Computed values

InAs(110) contacted by IrSi | r2SCAN with HSE06 band edges (remark: this method failed a lab check: a barrier's change between two contacts on one III–V crystal; this method failed a lab check: a barrier's change between two nitrides or other such compounds on Si or Ge) | electron barrier height -0.592 eV | hole barrier height 0.842 eV
lithiotantite (LiTa₃O₈), (101̄) surface plane, outermost layer O, subsurface 2 O and O, from the bulk band edges | HSE06 hybrid DFT | surface IP 10.01 eV
tetragonal PbTiO3 (P4mm) | r2SCAN meta-GGA | calculated nonpolar reference bandgap 1.92 eV
LaNi₆Ga₄ (P6̄m2, no. 187) | r2SCAN meta-GGA | formation energy per atom -0.40 eV/atom
TlAuS₂ (P4/mbm, no. 127) | HSE06 hybrid DFT | calculated minimum direct band gap 1.28 eV
Sr₂AuSi₂ (C2/m, no. 12) | r2SCAN meta-GGA | Sr-4d N(EF) per eV per Sr atom 0.38 | Au-5d N(EF) per eV per Au atom 0.10 | Si-3p N(EF) per eV per Si atom 0.51
(001)-oriented BeZnSi₂As₄ surface (I4̄, no. 82), outermost layer half a plane of As, subsurface BeSi, from the bulk band edges | HSE06 hybrid DFT | surface IP 5.84 eV
amorphous Ge₀.₃₃Ti₀.₂₇Si₀.₂₄Ta₀.₁₆O₂.₀₈ | r2SCAN+rVV10 (remark: a learned potential made the glass) | harmonic specific heat at 500 K 0.611 J/g·K | harmonic specific heat at 600 K 0.640 J/g·K
Ti3TaCo4Al4 (Pmm2) | EAM (force field) (remark: doubtful: it relaxed to a cell whose proportions differ from the given one's by over 8%) | bulk modulus B0 136 GPa
Co₄Ni₁₅Ga (P4/mmm, no. 123) | r2SCAN meta-GGA | total magnetic moment per atom 0.90 Bohr magnetons per atom
Y₂Fe₂Ir₃B₄ (Fmmm, no. 69) | r2SCAN meta-GGA | magnitude of the spin contribution to the iron magnetic moment in the presence of SOC 2.29 μB
C10H12IN3O6S (P21/m) | r2SCAN+rVV10 | dNN(O–S) 1.45 Å | dNN(C–I) 2.08 Å
ScZrGe (P4/nmm, no. 129) | r2SCAN meta-GGA | stiffness coefficient c11 135 GPa | stiffness coefficient c12 80.0 GPa | stiffness coefficient c13 54.2 GPa | stiffness coefficient c33 213 GPa | stiffness coefficient c44 60.3 GPa | stiffness coefficient c66 44.0 GPa
neodymium hydroxysulfate (Nd(SO₄)(OH)) (P2₁/c, no. 14) | r2SCAN meta-GGA | mean Nd Bader volume 15.9 Å³ | mean H Bader volume 2.3 Å³ | mean S Bader volume 3.3 Å³ | mean O Bader volume 14.1 Å³
CuP₂Se (Pbca, no. 61), interstitial H, at the chemical potential limit most favorable to the defect | r2SCAN+rVV10 with HSE06 band edges | defect formation energy ΔHD,q (q = +1, EF = EV) 0.90 eV | defect formation energy ΔHD,q (q = 0, EF = EV) 1.86 eV | defect formation energy ΔHD,q (q = -1, EF = EV) 2.31 eV
LiTlS (P4/nmm) | r2SCAN+rVV10 | dNN(Li–S) 2.43 Å | dNN(Tl–S) 3.12 Å
tetragonal strontium disilicide, holes | HSE06 with spin–orbit coupling | S at carrier concentration 1e+18 cm⁻³ and T = 600 K -3 μV K⁻¹ | S at carrier concentration 1e+19 cm⁻³ and T = 600 K -3 μV K⁻¹ | S at carrier concentration 1e+20 cm⁻³ and T = 600 K -3 μV K⁻¹ | S at carrier concentration 1e+21 cm⁻³ and T = 600 K -1 μV K⁻¹
villiaumite (sodium fluoride) | HSE06 hybrid DFT | calculated minimum direct band gap 8.73 eV [experiment: band gap = 11.5 eV (approximate value)]
Ag₅Al, thin film exposing the (101̄0) face, ~9 Å slab cut parallel to the {11-20} planes of the hexagonal parent structure | HSE03 (remark: doubtful) | average DOS within approximately ±0.2 eV of the Fermi level 0.252 states/eV per atom
As₄SeS₂ (R3̄m, no. 166) | rVV10 | bulk modulus B0 45 GPa
tungsten trioxide (WO₃) (R3̄c, no. 167), (101̄1) surface plane, outermost layer half a plane of O, subsurface O and W | r2SCAN meta-GGA | specific surface energy 0.69 J m⁻²
germanium dioxide (GeO₂) (Ima2, no. 46), ε_[100] = -1%, uniaxial | r2SCAN meta-GGA | average volume per atom 19.3 A^3/atom [experiment: unstrained GeO2 (P42/mnm): volume = 9.26 Å³/atom (diffraction)]
Ca₂CuGe₂ (C2/m, no. 12), ε_[100] = -0.5%, uniaxial | r2SCAN meta-GGA | unit-cell parameter a 10.52 Å | lattice constant b 4.357 Å | c lattice constant 10.54 Å | ρ 4.527 g cm⁻³ | nearest-neighbor distance averaged over all atoms 2.734 Å | smallest first-neighbour distance of germanium 2.504 Å
Ba₂MoO₄ (I4/mmm, no. 139) | HSE06 hybrid DFT | average DOS within approximately ±0.2 eV of the Fermi level 0.278 states/eV per atom
InOBr on phosphorene | r2SCAN+rVV10 | areal binding energy 12.4 meV Å⁻² | interface spacing 3.52 Å | interfacial dipole step ΔV -0.0489 eV
Sm₂Bi₂Ti₃O₁₂ (I4/mmm, no. 139) | r2SCAN meta-GGA | principal component of the electric field gradient at the bismuth site -27.0 ×10²¹ V/m² | Bi quadrupolar asymmetry parameter ηQ 0.00 | absolute value of eQV_zz/h at the bismuth nucleus 275 MHz | highest nuclear quadrupole resonance frequency of bismuth 45.8 MHz
Fe₄Ti₂SiGe (P4/mmm, no. 123), superlattice period 1 + 1 | r2SCAN meta-GGA | calculated Eg 0.62 eV
La₂Au₃Al₄Sn (P4̄m2, no. 115) | r2SCAN meta-GGA | shear modulus G 41.8 GPa | Young's modulus (Y) 110 GPa | Poisson ratio (ν) 0.31 | ρ 8.51 g cm⁻³ | hydrostatic bulk modulus 95.7 GPa | universal anisotropy index (5G_V/GR + KV/KR − 6) 0.17
Ba2SiS4 (Pnma), (010) surface, ending in half a plane of S over Ba2SiS2, from the bulk band edges | HSE06 hybrid DFT | surface electron affinity (EA) 2.19 eV
ZrCr₂CP (Cmcm, no. 63) | r2SCAN meta-GGA | absolute value of eQV_zz/h at the chromium nucleus 9.58 MHz | highest nuclear quadrupole resonance frequency of chromium 5.02 MHz | principal component of the electric field gradient at the carbon site -3.15 ×10²¹ V/m² | C quadrupolar asymmetry parameter ηQ 0.32 | principal component of the electric field gradient at the phosphorus site 3.73 ×10²¹ V/m² | P quadrupolar asymmetry parameter ηQ 0.05
Sc2Rh5GeB2 (P4/mbm) | r2SCAN meta-GGA | absolute value of eQV_zz/h at the germanium nucleus 29.5 MHz | highest nuclear quadrupole resonance frequency of germanium 4.91 MHz | principal component of the electric field gradient at the boron site -0.47 ×10²¹ V/m² | B quadrupolar asymmetry parameter ηQ 0.29 | absolute value of eQV_zz/h at the boron nucleus 0.460 MHz | highest nuclear quadrupole resonance frequency of boron 0.233 MHz
RbPH₂ (C2/c, no. 15) | r2SCAN shifted to the HSE06 gap | refractive index n at 52° from [100] (λ = 589 nm) 1.77 | refractive index for 589 nm light polarised parallel to the b-axis 1.81 | refractive index (589 nm, 37° from c) 1.92